First-principles data

Cs3La3UTe8 (R-3m) by r2SCAN+rVV10 -> magnetization 0.035 T
Cs2Y2PaSe6 (C2/m) by r2SCAN+rVV10 -> magnetization 0.030 T
AuNp(PO4)2 (P-1) by r2SCAN -> magnetization 0.11 T
Gd2Mo2O7 (I41/a) by r2SCAN+U -> magnetization 1.50 T, energy gain of the FM state over the most stable alternative spin configuration 1 meV per magnetic atom; vs experimental value: Gd2Mo2O7 (cubic pyrochlore, Fd-3m): saturation moment per atom = 1.436 μB (powder, 2.5 K, magnetisation)
C6H12Cl2CuN4O4 (P21/c) by r2SCAN+rVV10 -> magnetization 0.041 T
La4Ge2Sb (I-42d) by r2SCAN -> magnetization 0.030 T, spin polarization ratio at the Fermi level 21 %
CaLa2VO6 (R-3) by r2SCAN+U -> magnetization 0.088 T
RbCoAsCl6 (C2) by r2SCAN+U+rVV10 -> magnetization 0.14 T
Ba6P3O (Cmc21) by r2SCAN+rVV10 -> magnetization 0.029 T, spin polarization ratio at the Fermi level 70 %
C14H26MnO20S2 (P-1) by r2SCAN+U+rVV10 -> magnetization 0.10 T
Ag2AlSnS4 (I-4) by r2SCAN -> magnetization 0.057 T, spin polarization ratio at the Fermi level 40 %
LiMn3(PO4)3 (C2/c) by r2SCAN+U -> magnetization 0.70 T